Simulation summary

At the r²SCAN+rVV10 level, monoclinic C10H16Cl2Si2 (#14) shows an E_hull of 70 meV atom⁻¹, a cohesion energy of 4.49 eV per atom and a density of 1.33 g/cc.
According to DD-RSH-CAM, Li4NBr (R-3m) has a calculated E_g (direct) of 3.709 eV.
At the DFT-HSE06 level, Sr2ScO3Br (P4/nmm) shows a calculated bandgap energy of 5.5 eV.
According to mBEEF, rhombohedral LaPdCuZn (#160) (-3.6% biaxial strain in the (11-20) plane, other dimensions held) has a calculated bandgap energy of 0.0 eV.
According to DFT-HSE06, monoclinic K2BaCd2Te4 (#12) has a calculated E_g (direct) of 2.228 eV.
At the MACE-MPA-0 (machine-learned potential) level, NbRuO4 (Cmmm) (1 + 1 superlattice) shows a Voigt–Reuss–Hill shear modulus of 58.84 GPa, a VRH-averaged elastic modulus E of 161.0 GPa, an ω_max(Γ) of the simulation cell of 608.4 cm⁻¹, a Poisson's ratio ν_H in the Hill approximation of 0.368, a longitudinal sound speed in the polycrystalline material of 6.781 km s⁻¹ and a S-wave velocity of the polycrystalline material of 3.101 km s⁻¹.
At the r²SCAN with HSE06 band edges level, S on Zn's site in MgZn3S4 (I-42m) (site 4d at 0 0.5 0.25, in the growth that favours it most) (remark: further charges may be stable) shows a ΔE_f(q = +3) with the Fermi energy at the VBM of 1.53 eV, a ΔE_f(q = +2) with the Fermi energy at the VBM of 1.17 eV, a ΔE_f(q = +1) with the Fermi energy at the VBM of 1.50 eV, a ΔE_f(q = 0) with the Fermi energy at the VBM of 2.28 eV, a ΔE_f(q = -1) with the Fermi energy at the VBM of 4.23 eV and a ΔE_f(q = -2) with the Fermi energy at the VBM of 6.71 eV.
At the DFT-r2SCAN level, CeNi3 (P63/mmc) shows an unscreened Drude plasma energy of 1.85 eV, a minimum unscreened ħω_p over polarizations of 1.63 eV, a lowest plasmon energy ħω_pl of 10.11 eV, a quasi-static Q_LSPR (−ε_1/ε_2) at 633 nm of 0.14, a total solar absorptance of an opaque surface of 36 % and a VLT (10 nm film) of 16 %.
Experiment gives BiSbO4 (C2/c) a highest zone-centre phonon of 783 cm⁻¹ (powder, Raman). According to SCAN, kyawthuite (BiSbO4) (C2/c) (remark: without LO-TO splitting) has a top zone-centre optical mode of 768 cm⁻¹.
According to DFT-r2SCAN, Ce2Mo2C3 (C2/m) has a 400–700 nm absorption cross section per volume of a sphere in water in the small-particle limit of 15 μm²/μm³ and a 700–1350 nm absorption cross section per volume of a sphere in water in the small-particle limit of 5.2 μm²/μm³.
At the DFT-r2SCAN level, monoclinic ScPtSi3 (#10) shows an absorptive part ε_2 of the interband dielectric function averaged from 800 to 2500 nm of 29.
According to r²SCAN+rVV10 shifted to the HSE06 gap, triclinic C4H10ClNO (#2) has a long-wavelength limit of the optical refractive index n_∞ of 1.59, an electronic part of the relative permittivity (ε_el) of 2.54, an optical constant n at 589 nm of 1.61, a Δn (long-wavelength limit) of 0.029, a birefringence (λ = 589 nm) of 0.030 and a constringence of 62.
According to DFT-PBEsol, tetragonal ScNbGe (#129) has a mean atomic volume of 18 Å^3/atom.
At the HSE06 + spin-orbit coupling level, free holes in zinc-blende silver iodide shows a thermopower S with 1e+18 carriers/cm³ at 600 K of 597 μV K⁻¹, a thermopower S with 1e+19 carriers/cm³ at 600 K of 400 μV K⁻¹, a thermopower S with 1e+20 carriers/cm³ at 600 K of 210 μV K⁻¹ and a thermopower S with 1e+21 carriers/cm³ at 600 K of 72 μV K⁻¹.
At the DFT-r2SCAN level, monoclinic ScBr2I (#12) (remark: doubtful) shows an electron band mass of 1.47 m₀.
At the DFT-r2SCAN level, tetragonal VAgZn2 (#123) shows an average QTAIM atomic volume of V of 12.7 Å^3, an average QTAIM atomic volume of Ag of 17.0 Å^3 and an average QTAIM atomic volume of Zn of 14.8 Å^3.
According to DFT-PBEsol, Ta5Tl2Te2 (I4/mmm) has a modulus of rigidity (G) of 28 GPa and a Young modulus of 72 GPa.
According to DFT-r2SCAN, tetragonal Co10Pt20BP4 (#83) has a formation energy of -0.2 eV per atom.
According to DFT-r2SCAN, orthorhombic SrIrIn2 (#63) has a real part of the dielectric function at 633 nm of -4.5 and an ε_2 at 633 nm of 14.
According to r²SCAN+D3(BJ), a 2D slab of monoclinic ordered PtS0.75Se1.25 (#8) (2 layers) has an energy of cleavage of 0.5 J/m².
According to strained cells' stresses (r²SCAN+rVV10), orthorhombic Al4SiC4 (#62) (temperature: 900, bands: hse06, carriers: holes, doping: 19) has a longitudinal modulus M passed to AMSET of 362 GPa.
According to DFT-r2SCAN, rhombohedral SrTi(BO3)2 (#148) has a formation energy of -3.0 eV per atom.
At the DFT-r2SCAN level, orthorhombic Sc2HfO5 (#63) shows a density of 5.40 g/cc, an energy relative to competing phases of 17 meV atom⁻¹ and a cohesion energy of 7.40 eV per atom.
According to r²SCAN+rVV10, a-SnO2-Ga2O3-SiO2-ZnO (15.6 mol% Ga2O3, 13.9 mol% SiO2 and 11.6 mol% ZnO, balance SnO2) (remark: a learned potential made the glass; this method failed its lab check; its conductivities tend to be low) has a diffuson thermal conductivity (Allen-Feldman) at 300 K of 0.776 W/(m·K) and a thermal diffusivity (300 K) of 0.318 mm²/s.
At the r²SCAN+rVV10 level, C18H20N4O8 (P-1) shows a mean atomic volume of 9 Å^3/atom.
At the DFT-r2SCAN level, hexagonal YRu3Si2 (#191) shows a local magnetic moment on Y of -0.07 Bohr magnetons and a local magnetic moment on Ru of 0.34 Bohr magnetons.
According to DFT-r2SCAN, monoclinic BaMg3Pb2 (#12) has an imaginary part of the interband dielectric function at 0.5 eV of 20, an imaginary part of the interband dielectric function at 0.75 eV of 23, an imaginary part of the interband dielectric function at 1 eV of 25, an imaginary part of the interband dielectric function at 1.25 eV of 23, an imaginary part of the interband dielectric function at 1.5 eV of 27 and an imaginary part of the interband dielectric function at 2 eV of 26.
At the DFT-r2SCAN level, monoclinic Be4TiN4 (#13) shows a mean atomic volume of 8 Å^3/atom.
At the DFT-r2SCAN level, tetragonal Ta4Nb3Rh (#123) shows a modulus of rigidity (G) of 55.5 GPa, a Young modulus of 153 GPa, a Poisson's ratio of 0.38, a density of 13.2 g/cc, a bulk modulus of elasticity of 205 GPa and an elastic anisotropy (universal index) of 0.07.
According to DFT-r2SCAN, tetragonal ZrAgPb (#139) has a density of 10.14 g/cc, a nearest-neighbor distance averaged over all atoms of 2.967 angstrom, a unit-cell parameter a of 4.181 angstrom, a c-axis length of 15.23 angstrom and a mean distance d_avg of the 9 nearest atoms from the Pb site of 2.988 angstrom.
At the DFT-r2SCAN level, CaBi2O(PO4)2 (Pnma) shows an energy spacing of the two uppermost valence bands of 0.00 eV.
At the DFT-r2SCAN level, monoclinic Ag3Zn2 (#12) shows a density of states at the Fermi energy of 0.24 per eV per atom.